CsBe2H5 [P4132] / DFT (r2SCAN) / energy above the convex hull 0.0 meV/atom / cohesive energy per atom 2.75 eV per atom / theoretical density 2.59 g/cm3
Pt<sub>5</sub>AlP [No. 123] / r2SCAN + SOC (remark: The undoped crystal's own electrons and holes change the coefficient by 10 μV/K or more up to 10²⁰ per cm³ at 300 K, up to 10²¹ at 600 K and up to 10²¹ at 900 K, and the second set's often at heavier doping and lower temperature too. Those values, of which some even have their sign reversed, hang on the overlap, and on giving electrons and holes the same relaxation time. r2SCAN can close a real gap. HSE06 gives these bands no gap) / undoped Seebeck coefficient at room temperature in the density-of-states scattering model -6 μV/K / undoped Seebeck coefficient at 600 K in the density-of-states scattering model 0 μV/K / undoped Seebeck coefficient at 900 K in the density-of-states scattering model 4 μV/K
Ag<sub>2</sub>O<sub>3</sub>(010)/Cu<sub>2</sub>ZnSnS<sub>4</sub>(001) / r2SCAN+rVV10 with HSE06 band edges / valence band step from Cu<sub>2</sub>ZnSnS<sub>4</sub> to Ag<sub>2</sub>O<sub>3</sub> -0.588 eV / conduction band step from Cu<sub>2</sub>ZnSnS<sub>4</sub> to Ag<sub>2</sub>O<sub>3</sub> -0.217 eV
Sr<sub>3</sub>SSe<sub>2</sub> [No. 164], at 2 GPa / r2SCAN+D3(BJ) / calculated minimum direct band gap 3.120 eV
Sc<sub>3</sub>AuC [No. 74] / DFT (r2SCAN) / unscreened intraband plasma energy 2.35 eV / lowest of the three principal unscreened plasma energies 1.95 eV / energy of the lowest plasmon mode 7.53 eV / solar absorptance of an opaque sample 55 % / light transmittance τ<sub>v</sub> of a 10 nm layer 29 % / spectral width of the indefinite-permittivity range 0.00 eV
Nb<sub>2</sub>NiS<sub>5</sub> [No. 63] / r2SCAN+rVV10 / Ni 3d partial density of states at the Fermi level per eV per Ni atom 0.20 / Nb 4d partial density of states at the Fermi level per eV per Nb atom 0.28 / S 3p partial density of states at the Fermi level per eV per S atom 0.066
Th<sub>4</sub>AmO<sub>10</sub> [No. 139] / DFT (r2SCAN) / ħω_p 0.87 eV / root mean square (RMS) electron velocity on the Fermi surface 2.00 ×10⁵ m/s / product of resistivity and mean free path 131 ×10⁻¹⁶ Ω m² / lowest plasma frequency ω<sub>p</sub> 0.01 eV / maximum plasma frequency 1.06 eV / ρλ product along the best axis 87.4 ×10⁻¹⁶ Ω m²
YCu<sub>2</sub> [No. 74] / MS2 / aggregate shear modulus 22.2 GPa / E<sub>iso</sub> 61.6 GPa / orientation-averaged Poisson's ratio 0.386 / C<sub>11</sub> 139 GPa / C<sub>12</sub> 62.3 GPa / C<sub>13</sub> 93.8 GPa
HfSnPt3Se10 [P3m1] / r2SCAN+rVV10 / E<sub>f</sub> -0.66 eV per atom
SrSnO3 [Imma], Al on Sn's site, in the growth that favours it most / r2SCAN with HSE06 band edges (remark: further charges may be stable; The perfect crystal gains by a distortion that a defect or a carrier set off in another calculation, so it is probably unstable at 0 K, and these numbers are for the undistorted form) / formation energy at the VBM for charge state -1 2.65 eV
VPd5As [P4/mmm] / DFT (r2SCAN) / shear modulus 62.4 GPa / E-modulus 167 GPa / transverse contraction ratio 0.33 / theoretical density 10.1 g/cm3 / incompressibility K 168 GPa / universal elastic anisotropy index 0.25
YPSe<sub>3</sub>S [No. 2] / r2SCAN and r2SCAN+rVV10 / ion-clamped dielectric constant 5.75 / ionic part of the relative permittivity 2.94 / refractive index (RI) 2.40 / linear birefringence 0.369 / electronic zero-frequency reflectivity R(0) 0.169 / electronic polarizability α<sub>e</sub> 22.9 Å³ per formula unit
LaYO<sub>2</sub> [No. 166] / DFT (PBEsol) / theoretical density 5.77 g/cm3 / decomposition energy (negative if stable) 142 meV/atom / density of states at the Fermi level 0.26 per eV per atom
C13H6Cl2N3O2 [P21/c], -3% biaxial strain in the (001) plane / HSE06+D3 / cell volume per atom 11.7 Å^3/atom; vs experimental value: unstrained C13H6Cl2N3O2 (P21/c): volume 12.42 Å³/atom (293 K, diffraction)
Ta<sub>3</sub>MnFe<sub>8</sub> [No. 160] / DFT (r2SCAN) / cell volume per atom 13.2 Å^3/atom
Mn<sub>5</sub>Cr<sub>4</sub>O<sub>12</sub> [No. 2] / r2SCAN+U / elastic stiffness C24 -0.1 GPa / elastic stiffness C25 6.4 GPa / elastic stiffness C26 2.7 GPa / elastic stiffness C34 1.5 GPa / elastic stiffness C35 -0.8 GPa / elastic stiffness C36 -1.1 GPa